| formula | space group | system | method | remark | result | experiment |
|---|---|---|---|---|---|---|
| YSc4AlN6 | Cm | C dopant on a N site (CN) (next to 1 Al, 3 Sc and 2 Y), 1-in-12 replacement | HSE06 | - | calculated largest eigenvalue gap in the neighborhood of the Fermi level 0.625 eV; calculated HOMO-LUMO gap 0.000 eV | - |
| Pb7SnS6Se2 | P-1 | - | HSE06 | - | calculated largest eigenvalue gap in the neighborhood of the Fermi level 0.664 eV; calculated HOMO-LUMO gap 0.664 eV | - |
| InAl5As6 | R3 | - | SCAN0 | - | calculated largest eigenvalue gap in the neighborhood of the Fermi level 3.173 eV; calculated HOMO-LUMO gap 3.173 eV | - |
| AgIn5S4Se4 | P-42m | N substituting for Se, 1 in 8 | evGW0@r2SCAN | doubtful: the step to a band edge, which was taken from another method's bands, may not hold here | calculated largest eigenvalue gap in the neighborhood of the Fermi level 0.860 eV; calculated HOMO-LUMO gap 0.860 eV | - |
| Ga1 In1 O4 Zn1 | R3m | erbium dopant on an indium site, 1 in 4 | HSE06 | doubtful | calculated largest eigenvalue gap in the neighborhood of the Fermi level 3.262 eV | undoped Ga1 In1 O4 Zn1 (phase not stated): band gap 3.4 eV |
| Ca3SiO | Imma | - | B3LYP | - | calculated largest eigenvalue gap in the neighborhood of the Fermi level 1.170 eV; calculated HOMO-LUMO gap 1.170 eV | band gap 0.87 eV (powder, diffuse reflectance) |
| HgGa4Sb4Se | R3m | Zn substituting for Ga (site 4 of 4), 1 in 16 | HSE06 | - | calculated largest eigenvalue gap in the neighborhood of the Fermi level 0.384 eV; calculated HOMO-LUMO gap 0.000 eV | - |
| VBr2 | P-3m1 | neutral Br self-interstitial (Br(i)), 27-atom supercell | HSE06+D3(BJ) | not the ground state | calculated largest eigenvalue gap in the neighborhood of the Fermi level 1.987 eV; calculated HOMO-LUMO gap 1.331 eV; net μ_spin per cell 26 μB; highest spin moment of any atom 2.728 μB | - |
| Hf2TiGeO8 | Pmmm | In dopant on a Ti site (InTi), 1-in-4 replacement | HSE06 | - | calculated largest eigenvalue gap in the neighborhood of the Fermi level 3.240 eV; calculated HOMO-LUMO gap 0.000 eV | - |
| ordered Mg0.4Zn0.6S0.8Se0.2 | I-4m2 | P dopant on a S site (PS) (next to 4 Zn), 1-in-12 replacement | DD-PBE0 | - | calculated largest eigenvalue gap in the neighborhood of the Fermi level 2.255 eV; calculated HOMO-LUMO gap 1.100 eV; net μ_spin per cell 1 μB; highest spin moment of any atom 0.362 μB | - |
| Sc5AlN6 | Pmmm | neutral O interstitial defect (O(i)), 48-atom supercell | HISS | - | calculated largest eigenvalue gap in the neighborhood of the Fermi level 1.828 eV; calculated HOMO-LUMO gap 1.828 eV | - |
| YGaAl6N8 | P-42m | neutral vacant Al site (VAl) (site 1 of 3), 32-atom supercell | HSE06 | doubtful: the cell, or its vacuum, may be too small for this result | calculated largest eigenvalue gap in the neighborhood of the Fermi level 1.329 eV; calculated HOMO-LUMO gap 1.329 eV; net μ_spin per cell 1 μB; highest spin moment of any atom 0.349 μB | - |
| CN | Pnnm | Se dopant on a N site (SeN), 1-in-32 replacement | LDA | doubtful | calculated largest eigenvalue gap in the neighborhood of the Fermi level 1.392 eV | - |
| trirutile Ta2VO6 | - | Zr dopant on a Ta site (Zr(Ta)), 1-in-8 replacement | PBE0 | not the ground state | calculated largest eigenvalue gap in the neighborhood of the Fermi level 1.030 eV; calculated HOMO-LUMO gap 0.000 eV; net μ_spin per cell 11 μB; highest spin moment of any atom 2.251 μB | - |
| CsAuCdTe2 | C2/m | Sb dopant on a Te site (SbTe), 1-in-12 replacement | r2SCAN | doubtful: the cells may differ in a second way, such as a distortion that only some of them made, so their differences needn't come from the stated change | calculated largest eigenvalue gap in the neighborhood of the Fermi level 1.171 eV | - |
| NaBiHf2O6 | C2/m | Lu substituting for Hf, 1 in 6 | WC | - | calculated largest eigenvalue gap in the neighborhood of the Fermi level 2.966 eV; calculated HOMO-LUMO gap 0.081 eV | - |
| 1T-SnSe2 | P-3m1 | Cd substituting for Sn, 1 in 9 | HSE06 | - | calculated largest eigenvalue gap in the neighborhood of the Fermi level 0.875 eV; calculated HOMO-LUMO gap 0.000 eV | undoped SnSe2 (P-3m1): band gap 1.03 eV |
| In3Se2S | C2/m | neutral S-on-Se antisite defect (SSe) (site 2 of 2), 36-atom supercell | HSE06+D3(BJ) | - | calculated largest eigenvalue gap in the neighborhood of the Fermi level 1.848 eV; calculated HOMO-LUMO gap 1.848 eV | - |
| Ga4PAs2Sb | P-4m2 | - | revM11 | - | calculated largest eigenvalue gap in the neighborhood of the Fermi level 5.229 eV; calculated HOMO-LUMO gap 5.229 eV | - |
| La2OS2 | Ibam | As substituting for O, 1 in 6 | LDA | doubtful | calculated largest eigenvalue gap in the neighborhood of the Fermi level 0.437 eV | - |
| Ba2HgPSb | P-1 | neutral O interstitial defect (O(i)), 30-atom supercell | M05 | - | calculated largest eigenvalue gap in the neighborhood of the Fermi level 1.696 eV; calculated HOMO-LUMO gap 1.696 eV | - |
| Ba2GeNAs | P2_1/m | - | HSE06 | - | calculated largest eigenvalue gap in the neighborhood of the Fermi level 0.428 eV; calculated HOMO-LUMO gap 0.428 eV | - |
| CsTlIn2I4 | P2/m | Ba dopant on a Cs site (BaCs), 1-in-4 replacement | HSE06 | doubtful: the k-mesh, or the interpolation on it, may be too coarse | calculated largest eigenvalue gap in the neighborhood of the Fermi level 2.608 eV | - |
| ordered Mg0.5Cd0.5O | I-42d | neutral vacant Mg site (VMg), 32-atom supercell | SCAN | doubtful | calculated largest eigenvalue gap in the neighborhood of the Fermi level 0.690 eV | - |